First-principles data

We ran DFT (r2SCAN) on CsCu3Se2 in C2/m and found that its mean atomic volume is 21.7 Å3/atom.
When GdSn5P4 in R-3m is calculated with DFT (r2SCAN), the mean atomic volume is 24.4 Å3/atom.
When IrAu in P-6m2 is calculated with DFT (PBEsol), the mean atomic volume is 15.5 Å3/atom.
We ran DFT (r2SCAN) on Ca2ScO3 in C2/m and found that its mean atomic volume is 12.6 Å3/atom.
When Ru3Ni in P-6m2 is calculated with DFT (r2SCAN), the mean atomic volume is 12.9 Å3/atom.
We ran r2SCAN+rVV10 on polytetrafluoroethylene in Pnma and found that its mean atomic volume is 10.2 Å3/atom.
When scandium chromite in R3c is calculated with DFT (r2SCAN), the mean atomic volume is 10.5 Å3/atom.
When BaCdSb2 in I4/mmm is calculated with DFT (r2SCAN), the mean atomic volume is 32.5 Å3/atom.
We ran DFT (r2SCAN) on LiZr2Cu4 in R-3m and found that its mean atomic volume is 15.3 Å3/atom.
We ran PET-OMAD-S (machine-learned potential) on WRuSi in F-43m and found that its mean atomic volume is 15.9 Å3/atom.
We ran DFT (PBEsol) on WPdSi in F-43m and found that its mean atomic volume is 16.6 Å3/atom.
We ran MACE-MPA-0 (machine-learned potential) on niobium and found that its mean atomic volume is 18.2 Å3/atom. When it is measured, the volume is 18.56 Å³/atom (diffraction).
When C in Fd-3m (+1.6% biaxial strain in the (001) plane) is calculated with DFT (PBEsol), the mean atomic volume is 5.8 Å3/atom. As measured, unstrained C (Fd-3m) has a volume of 5.67 Å³/atom (303 K, diffraction).
We ran PET-OMat-S (machine-learned potential) on β′-CuZn and found that its mean atomic volume is 13.0 Å3/atom. In experiments on it, the volume is 12.77 Å³/atom (diffraction).
We ran PET-MAD-S 1.6 (machine-learned potential) on Li2ClF in P4/mmm and found that its mean atomic volume is 12.9 Å3/atom.
When NbMoSi4 in F222 is calculated with DFT (PBEsol), the mean atomic volume is 13.9 Å3/atom.